DFT results

When n-type carriers in orthorhombic perovskite zinc metagermanate is calculated with HSE06+SOC, the max. power factor/τ (T = 300 K) is 2.1 ×10¹⁰ W/(m K² s), the max. power factor/τ (T = 600 K) is 5.9 ×10¹⁰ W/(m K² s) and the max. power factor/τ (T = 900 K) is 11 ×10¹⁰ W/(m K² s). We ran PET-MAD-S 1.6+D3(BJ) (machine-learned potential) on CaBi2S4 in R-3m and found that its shear modulus (VRH average) is 25.08 GPa, its aggregate Young's modulus Y (VRH) is 62.09 GPa, its c11 is 92.80 GPa, its c12 is 23.10 GPa, its c13 is 22.26 GPa and its c33 is 49.64 GPa. When U3N5 in C2/c is calculated with r2SCAN, the calculated density is 11.45 g cm⁻³, the formation energy with respect to competing phases is 18 meV atom⁻¹, the cohesive energy is 6.69 eV/atom and the DOS at the Fermi level is 0.17 per eV per atom. We ran r2SCAN on ZrTi2AgC in P4/mmm and found that its volume is 16.0 A^3/atom. We ran r2SCAN+rVV10 on C8H6Br4 in P-1 and found that its ΔE(VB1–VB2) is 0.01 eV. When F(S) in Cu2Ga2SeS3 in C2 (on the 4c site with fractional coordinates (0.25, 0.24, 0.25)) is calculated with HSE06, the (+/−) defect level above the top of the valence band is 1.32 eV and the (+/−) defect level below the bottom of the conduction band is 0.61 eV. We ran r2SCAN on Be2Sn2AsP3 in C2 (evaluated at temperature T = 600 K) and found that its κ_L,a is 11 W/(m·K), its lattice thermal conductivity along the b axis is 12 W/(m·K) and its phonon thermal conductivity parallel to c is 12 W/(m·K). We ran r2SCAN on In2CoNiSb2 in R3m ((10-10) biaxial strain, ε = -0.5%) and found that its lowest zone-centre optic mode frequency (negative when imaginary) is 76.87 1/cm. When Cd2MnReO6 in Fm-3m is calculated with r2SCAN (remark: doubtful), the volume is 11.7 A^3/atom. We ran HSE06 on Na2La2PaSe6 in C2/m and found that its calculated electronic band gap is 2.06 eV. When P63/mmc Ti3AlC2(0001) on F-43m GaAs(111)B is calculated with r2SCAN+rVV10 with HSE06 band edges (remark: this method failed a lab check: a barrier's change between two metals on one substrate), the electron Schottky barrier is 0.746 eV and the hole Schottky barrier is 0.560 eV. When In7NP6 in R3m is calculated with PBEsol, the compression modulus is 70 GPa. When Na2MnGe2Se6 in I4/mcm is calculated with rVV10, the cell length a is 7.833 angstrom and the lattice constant c is 19.146 angstrom. Measurements on it find a = 7.772, c = 19.077 Å (153 K, diffraction). We ran PBEsol+DMFT on an atomically thin sheet of MnSnSe4 in P2/m (3 layers thick) and found that its largest long-lived d-shell local moment in the paramagnetic state is 3.219 μ_B and its maximum instantaneous local moment of a d shell is 3.442 μ_B. When La2Ti2O7 in Cmc21 is calculated with HSE06, the calculated lowest direct bandgap is 4.54 eV. Measurements on La2Ti2O7 (monoclinic perovskite, P21) find a band gap of 3.8 eV. We ran HSE06 on CaCr2Se4 in P2/m and found that its calculated electronic band gap is 1.01 eV.